First-principles data

1. tetragonal LaMo2Ge2C in P4/mmm: r²SCAN band centre from the Fermi level (filled shells, Ge 4s) -9.33 eV, electrons per atom (filled shells, Ge 4p) 2.7, band centre from the Fermi level (filled shells, Ge 4p) -3.34 eV, electrons per atom (filled shells, C 2p) 3.1, band centre from the Fermi level (filled shells, C 2p) -4.10 eV
2. trigonal Cd2TeCl2 in P-3m1: rev-vdW-DF2 formation energy -0.8 eV per atom
3. cubic PbSi7C8 in F-43m: vdW-DF2 Poisson's ratio (Hill average) 0.154, longitudinal speed of sound in a polycrystal 9.151 km/s, transverse speed of sound in a polycrystal 5.852 km/s, elastic Debye temperature 839.9 K
4. crystalline Ti3ZrC4/a-HfO2, with 2 interfacial O atoms per nm²: r²SCAN with HSE06 band edges (remark: a learned potential made the glass; doubtful) hole barrier 4.366 eV
5. orthorhombic K2PdSe2 in Immm: HSE06 + spin-orbit coupling undoped conductivity over relaxation time (a, 900 K) 0.0013 ×10¹⁸ per Ω m s, undoped conductivity over relaxation time (b, 900 K) 0.0016 ×10¹⁸ per Ω m s, undoped conductivity over relaxation time (c, 900 K) 1.7e-05 ×10¹⁸ per Ω m s
6. orthorhombic Sr2ScGaO5, temp. 600 K: r²SCAN frequency below which heat is carried in 100 nm grains (50%) 66 cm-1, frequency below which heat is carried in 100 nm grains (90%) 386 cm-1
7. tetragonal CuFeO2 in P4_12_12: r²SCAN+U bulk modulus 88 GPa; vs observed: CuFeO2 (R-3m): bulk modulus 148 GPa (powder, high-pressure X-ray diffraction)
8. glassy La0.2Al0.2O0.6, interstitial titanium atom, arithmetic mean over sites: HSE06 (remark: this method failed its lab check; a learned potential made the glass) transition level above valence band (+1/0) 4.53 eV, transition level below conduction band (+1/0) 0.74 eV, transition level above valence band (+3/+1) 3.99 eV, transition level below conduction band (+3/+1) 1.27 eV, transition level above valence band (+2/0) 4.36 eV, transition level below conduction band (+2/0) 0.91 eV
9. monoclinic Au8Sn2Ge in C2/m: r²SCAN field gradient Vzz (Sn) -3.84 ×10²¹ V/m², field gradient's asymmetry (Sn) 0.15, field gradient Vzz (Ge) 11.2 ×10²¹ V/m², field gradient's asymmetry (Ge) 0.74, quadrupole coupling size (Ge) 53.1 MHz, highest NQR line (Ge) 8.44 MHz
10. monoclinic Ag3P11 in Cm: r²SCAN + spin-orbit coupling (remark: The undoped crystal's own electrons and holes change the coefficient by 10 μV/K or more up to 10¹⁸ per cm³ at 900 K, and the second set's often at heavier doping and lower temperature too. Those values hang on the gap, and on giving electrons and holes the same relaxation time. r2SCAN usually makes a gap too narrow. HSE06 gives these bands a gap of 1.44 eV) undoped conductivity over relaxation time (best conducting, 600 K) 0.00081 ×10¹⁸ per Ω m s, undoped conductivity over relaxation time (best conducting, 900 K) 0.031 ×10¹⁸ per Ω m s, undoped conductivity over relaxation time (second, 600 K) 0.00051 ×10¹⁸ per Ω m s, undoped conductivity over relaxation time (second, 900 K) 0.019 ×10¹⁸ per Ω m s, undoped conductivity over relaxation time (third, 600 K) 0.00035 ×10¹⁸ per Ω m s, undoped conductivity over relaxation time (third, 900 K) 0.014 ×10¹⁸ per Ω m s
11. tetragonal Rb2AmCl6 in I4/m: r²SCAN+rVV10 shifted to the HSE06 gap refractive index at long wavelengths 1.84, electronic permittivity 3.38, refractive index at 589 nm 1.77, birefringence at long wavelengths 0.058, birefringence at 589 nm 0.300, onset of direct absorption at 1 per μm 1.87 eV
12. orthorhombic ScAlN2(010) [wurtzite (10-10)]/SnSe(010) [Cmcm] stack: r²SCAN+rVV10 work of separation 1.27 J/m², shortest distance across 2.19 Å, interface dipole -1.50 eV
13. coesite (SiO2) in C2/c, interstitial hydrogen atom, at the allowed chemical potentials that minimize its formation energy: r²SCAN with HSE06 band edges formation energy with Fermi level at valence band top (charge +1) -2.07 eV, formation energy with Fermi level at valence band top (charge 0) 3.65 eV, formation energy with Fermi level at valence band top (charge -1) 7.85 eV
14. monoclinic LuAlC in P2_1/m: r²SCAN+SOC density of states within about 0.4 eV of the Fermi level 0.120 states/eV per atom
15. 4H-SiC in P6_3mc, silicon-site beryllium adjacent to an interstitial hydrogen atom: r²SCAN binding energy (positive if they attract) (Be_Si(-2) + H_i(+1) → Be_Si–H_i(-1)) 2.99 eV
16. monoclinic ZnMoO4 in C2/c: r²SCAN+rVV10 elastic constant (C46) -3.8 GPa
17. zinc-blende BeS, interstitial hydrogen atom, at the allowed chemical potentials that minimize its formation energy: r²SCAN with HSE06 band edges formation energy with Fermi level at valence band top (charge +1) 0.62 eV, formation energy with Fermi level at valence band top (charge 0) 3.38 eV, formation energy with Fermi level at valence band top (charge -1) 5.46 eV
18. YAuSi in P63mc: PBEsol density 8.714 g/cm³, mean distance to the nearest neighbour 2.653 Å, lattice constant a 4.256 Å, lattice constant c 7.628 Å, mean distance from the Y site to its 12 nearest neighbours 3.112 Å; vs observed: a = 4.288, c = 7.546 Å (diffraction)
19. orthorhombic Zr2Ag2InSn3 in Fmmm: HSE06 density of states within about 0.4 eV of the Fermi level 0.376 states/eV per atom, energy of mixing from ZrAgIn2 and ZrAgSn2 in the P4/mmm structure -8.435 meV/atom
20. tetragonal Sr2Pd3AuGe4 in P-4m2: r²SCAN elastic constant (C11) 140 GPa, elastic constant (C12) 47.1 GPa, elastic constant (C13) 80.0 GPa, elastic constant (C33) 130 GPa, elastic constant (C44) 38.8 GPa, elastic constant (C66) 18.2 GPa
21. CaZn2Al2 in I4/mmm: r²SCAN states at the Fermi level 0.34 per eV per atom
22. tetragonal TaNbPd in P4/mbm, superlattice with 1/1 periodicity: SCAN (remark: doubtful) extinction coefficient at 589 nm 3.981
23. orthorhombic BaTiSe3 in Cmc2_1: r²SCAN+rVV10 colour CIELAB (L*) 64, colour CIELAB (a*) 4, colour CIELAB (b*) 3, colour CIELAB (C*) 5
24. hexagonal Sc5Te3 in P6_3/mcm: r²SCAN largest atomic moment 0.20 μB, magnetisation 0.00 T, size of the spin polarisation at Fermi level 0.00 %, lead of parallel spins over the best other order -7 meV per magnetic atom